{"compound": "calcium lutetium oxide CaLu2O4", "space_group": "Pnma, no. 62", "method": "r²SCAN, for its lowest face", "E_surf [J/m2]": 1.09, "surface ionisation potential (IP) of the facet [eV]": 5.60}
{"compound": "Nd2V2O4(SeO3)4·H2O", "space_group": "C2/c, no. 15", "method": "r²SCAN", "principal EFG component Vzz at the V site [×10²¹ V/m²]": 2.57, "quadrupole asymmetry parameter for vanadium": 0.94, "V quadrupolar coupling constant CQ (absolute value) [MHz]": 3.23, "highest nuclear quadrupole resonance frequency of vanadium [MHz]": 0.627, "principal EFG component Vzz at the H site [×10²¹ V/m²]": 4.08, "quadrupole asymmetry parameter for hydrogen": 0.11}
{"compound": "LuFe3CoB", "space_group": "P6/mmm", "method": "r²SCAN", "shear modulus [GPa]": 84, "elastic modulus [GPa]": 213}
{"compound": "Ge2O8ThZr", "space_group": "I-4m2, no. 119", "method": "r²SCAN", "principal EFG component Vzz at the Th site [×10²¹ V/m²]": 25.3, "quadrupole asymmetry parameter for thorium": 0.00, "Th quadrupolar coupling constant CQ (absolute value) [MHz]": 1904, "highest nuclear quadrupole resonance frequency of thorium [MHz]": 571, "principal EFG component Vzz at the Zr site [×10²¹ V/m²]": -0.48, "quadrupole asymmetry parameter for zirconium": 0.00}
{"compound": "intermetallic CaMg2Ag2", "space_group": "I4/mmm, no. 139", "system": "ε_biax = +1% in the (100) plane", "method": "HSE06", "lowest q = 0 optical phonon frequency ν_opt (minus sign if imaginary) [cm^-1]": 79.29}
{"compound": "intermetallic Pd2NiIn4", "space_group": "R-3m, no. 166", "method": "HSE06", "calculated electronic band gap [eV]": 0.00}
{"compound": "BeK2Se4Si", "space_group": "Fddd, no. 70", "method": "r²SCAN+rVV10 shifted to the HSE06 gap", "long-wavelength limit of the optical refractive index n∞": 2.08, "high-frequency dielectric constant": 4.32, "n(589 nm)": 2.15, "birefringence in the long-wavelength limit": 0.111, "birefringence at a wavelength of 589 nm": 0.123, "Abbe coefficient": 20}
{"compound": "molybdenum arsenide MoAs2", "space_group": "P63/mmc, no. 194", "method": "MACE-MPA-0 (machine-learned potential)", "remark": "doubtful: it relaxed to a cell whose proportions differ from the given one's by over 8%", "lowest q = 0 optical phonon frequency ν_opt (minus sign if imaginary) [cm^-1]": 23.99}
{"compound": "MoTe2 (001) (P21/m)/CdSiAs2 (110) (I-42d)", "method": "r²SCAN+rVV10", "shortest nearest-neighbor distance across the interface [angstrom]": 3.46, "interface dipole [eV]": -0.12}
{"compound": "Sr3Te2O9", "space_group": "P63/mmc", "method": "r²SCAN", "B/G ratio": 2.50, "longitudinal wave speed cL [km/s]": 4.67, "transverse acoustic velocity [km/s]": 2.39, "mean acoustic wave velocity [km/s]": 2.67, "Debye temp. [K]": 331, "minimum lattice contribution to the thermal conductivity [W/m·K]": 0.91}
{"compound": "ε-FeSi-type NiSi", "method": "r²SCAN", "B0 [GPa]": 204, "lab value": "bulk modulus = 161 GPa (powder, diamond anvil cell XRD at room temperature)"}
{"compound": "ordered Ba2Sn0.5Ge0.5", "space_group": "P21/m, no. 11", "method": "r²SCAN", "density ρ [g/cm3]": 4.90, "ΔE vs. competing phases [meV per atom]": 4, "E_coh [eV per atom]": 3.25}
{"compound": "intermetallic MgHfIrAl", "space_group": "F-43m, no. 216", "method": "BEEF-vdW", "lowest q = 0 optical phonon frequency ν_opt (minus sign if imaginary) [cm^-1]": 133.1, "energy at which optical absorption first reaches 10 per micrometre [eV]": 1.659, "optical reflectivity at a wavelength of 589 nm [%]": 47.68, "n(589 nm)": 4.960, "k at 589 nm": 1.549, "n(193 nm)": 1.449}
{"compound": "Na2Mn2GeS6", "space_group": "C2/m", "method": "r²SCAN", "effective mass of holes at 4° to the a-axis [m_e]": 1.9, "effective mass of holes in the b direction [m_e]": 5.5, "hole effective mass at 4° from the c* axis [m_e]": 13}
{"compound": "Cu4O3", "space_group": "I41/amd", "system": "at 600 K", "method": "r²SCAN", "percentage ratio of third-order to harmonic forces under classical thermal sampling": 29, "percentage share of four-phonon interactions in the scattering of heat-conducting phonons": 24, "percentage of lattice thermal conductivity from wave-like tunnelling": 7}
{"compound": "intermetallic Zn5Al4", "space_group": "I4/mmm, no. 139", "method": "r²SCAN", "imaginary part of the interband dielectric function at 0.5 eV": 116, "imaginary part of the interband dielectric function at 0.75 eV": 28, "imaginary part of the interband dielectric function at 1 eV": 11, "imaginary part of the interband dielectric function at 1.25 eV": 6.6, "imaginary part of the interband dielectric function at 1.5 eV": 5.5, "imaginary part of the interband dielectric function at 2 eV": 27}